First-principles data

SrRb₂P₂O₆ [C2/m, #12] / DFT-r2SCAN / F_vib including zero-point energy at 50 K 70 meV/atom / F_vib including zero-point energy at 100 K 67 meV/atom / F_vib including zero-point energy at 200 K 53 meV/atom / F_vib including zero-point energy at 298 K 31 meV/atom / F_vib including zero-point energy at 600 K -73 meV/atom / F_vib including zero-point energy at 1000 K -263 meV/atom
Sn₂Pd₅La₂ [P4/mmm, #123] / DFT-r2SCAN / plasma energy 4.07 eV / root mean square (RMS) electron velocity on the Fermi surface 5.40 ×10⁵ m/s / figure of merit ρ_0λ 17.6 ×10⁻¹⁶ Ω m² / ω_p,min 4.05 eV / largest intraband plasma frequency 4.12 eV / ρ_0λ along the best axis 16.6 ×10⁻¹⁶ Ω m²
HfYGe [I4/mmm, #139] / vdW-DF3-opt2 (remark: doubtful: it includes the strain energy of another functional's geometry) / formation energy -0.7 eV atom⁻¹
HfInTlF₆ [P4₂nm, #102] / DFT-r2SCAN / atomic volume 21 Å³ per atom
In₃GaP₃Bi [Cm, #8] / DFT-r2SCAN / mass per unit volume 5.512 g/cm^3 / mean distance to the closest neighbouring atom 2.528 Å / a-axis lattice constant 14.04 Å / unit-cell parameter b 4.218 Å / length of lattice vector c 7.393 Å / conventional unit cell angle β 99.65 deg
ZnMoNb₁₄ [P4/mmm, #123] / DFT-r2SCAN / occupation n_4d per Nb atom 4.3 / barycentre of the filled part of the Nb 4d band referenced to the Fermi energy -1.79 eV / occupation n_4d per Mo atom 5.2 / barycentre of the filled part of the Mo 4d band referenced to the Fermi energy -2.04 eV / occupation n_3d per Zn atom 9.9 / barycentre of the filled part of the Zn 3d band referenced to the Fermi energy -7.19 eV
CrN₂ (chromium dinitride) [P6₃/mmc, #194], (101̄2) slab, outermost layer CrN₂, subsurface CrN₂ / DFT-r2SCAN / work function 4.4 eV
TaN [P-62m], at 8 GPa / DFT-HSE06 / lowest zone-center optical phonon frequency (negative if imaginary) 157.2 cm⁻¹
AlCoTi [Pnma, #62] / DFT-r2SCAN / reflectance at 450 nm 56 % / reflectance at 550 nm 57 % / reflectance at 633 nm 61 % / reflectance at 650 nm 61 %
CuNi₂Mo(110) surface [P4/mmm, #123], 3.7 Å film / DFT-HSE06 (remark: doubtful: it includes the strain energy of another functional's geometry) / surface energy 2.3 J/m²
Ti₄CuSe₈ [F4̄3m, #216] / DFT-r2SCAN / molecular-field ordering temperature 41 K / paramagnetic Curie temperature θ_p 41 K / bandwidth of the spin-wave dispersion 205 meV
LaLi₂KP₂ [P3̄m1, #164] / DFT (LDA) / formation energy -0.9 eV atom⁻¹
Sb2S3 [P-1], Al on Sb's site, site 2i at 0.42 0.7 0.66, in the growth that favours it most / r2SCAN+rVV10 with HSE06 band edges (remark: further charges may be stable) / defect formation energy ΔH_D,q (q = 0, E_F = E_V) 1.73 eV / defect formation energy ΔH_D,q (q = -1, E_F = E_V) 3.22 eV / defect formation energy ΔH_D,q (q = -2, E_F = E_V) 5.45 eV
Al₂TiO₅ (aluminum titanate) [Cmc2₁, #36] / r2SCAN shifted to the HSE06 gap / n_a(589 nm) 1.94 / refractive index for 589 nm light polarised parallel to the b-axis 1.99 / refractive index n in the crystallographic c direction at λ = 589 nm 1.92 [experiment: Al2TiO5 (Cmcm): refractive index = 2.025 (at 589 nm, least principal value), refractive index = 2.06 (at 589 nm, greatest principal value)]
Sn₃NiRh₂La₃(101̄0) surface [P6̄2m, #189], 12.9 Å film / DFT-PBEsol / near-Fermi-level density of states (DOS, window half-width ≈ 0.2 eV) 0.580 states/eV per atom
hexagonal ZnS(101̄0) [4H polytype] with a VB₂(101̄1) overlayer / r2SCAN+rVV10 / minimum interfacial distance 1.92 Å / interface dipole -0.563 eV
Mg₄Sr₄SiGe₃ [Pm, #6] / DFT-HSE06 / m_e* 0.36 m₀
Ba₆SrZrB₆O₁₈ [R3̄, #148] / DFT-r2SCAN / electron DOS effective mass 8.5 m₀ / effective density of states for electrons at T = 300 K 6.2e+20 per cm³ / energy offset of the second conduction band from the first 0.00 eV / hole effective mass m_h* 7.6 m₀ / density of states effective mass of holes 15 m₀ / VB effective density of states at 300 K 1.4e+21 per cm³
LaNiF5 [C2/c] / r2SCAN+U / bulk-to-shear modulus ratio 3.17 / P-wave velocity V_P 5.22 km s⁻¹ / S-wave velocity V_S 2.46 km s⁻¹ / Debye velocity 2.77 km s⁻¹ / Debye temperature θ_D 327 K / minimum lattice thermal conductivity 0.89 W m-1 K-1
Pd₅CaP₂ [Immm, #71] / DFT-r2SCAN / bare conduction-electron plasma energy E_p 3.29 eV / smallest principal value of unscreened ħω_p 2.91 eV / lowest plasmon frequency 15.39 eV / plasmonic quality factor −ε_1/ε_2 at 633 nm 0.08 / solar absorptance α_s (opaque) 44 % / light transmittance τ_v of a 10 nm layer 34 %
HgI2Cl [P1] / PET-MAD-S 1.6+D3(BJ) (machine-learned potential) / bulk modulus B_0 10 GPa
AmTl9Po6 [I4/m] / r2SCAN+rVV10 / D(E_F) 0.37 per eV per atom
BiMgBaF [P4/nmm, #129] / r2SCAN+rVV10 / one-dimensional rms displacement of Ba atoms at 0 K 0.040 Å / one-dimensional rms displacement of Mg atoms at 0 K 0.060 Å / one-dimensional rms displacement of Bi atoms at 0 K 0.036 Å / one-dimensional rms displacement of F atoms at 0 K 0.068 Å
C₅H₆BiCl₄N [Cc, #9] / r2SCAN+rVV10 / formation energy -0.4 eV atom⁻¹
CdCP₂ [P2₁/c, #14], on the lattice of HgCP2 / r2SCAN+rVV10 / calculated band gap 0.7 eV
Y₆As₃P₂Se [C2/m, #12] / DFT-r2SCAN / real dielectric function ε_1(633 nm) 10 / imaginary part of the dielectric function at 633 nm 7.2
CeNaRb₂F₆ [I4/m, #87] / r2SCAN+U shifted to the HSE06 gap / refractive index for 589 nm light polarised normal to the c axis 1.45 / refractive index n in the crystallographic c direction at λ = 589 nm 1.46
Ag3NbCl8 [C222] / DFT-HSE06 / calculated band gap 1.9 eV
B2SbAs [Cm], +3% uniaxial strain along [100], other dimensions held / WC / m_e* 0.28 m₀
K2LiAsO4 [P21/c] / DFT-PBEsol / formation energy -1.8 eV atom⁻¹
ZnS [P63mc], at 2.5 GPa / Stillinger-Weber (force field) / atomic volume 19 Å³ per atom [experiment: ZnS (4-layer polytype, P63mc) at ambient pressure: volume = 19.81 Å³/atom (diffraction)]
HfZr2B6 [P6/mmm] / DFT-r2SCAN / atomic volume 10 Å³ per atom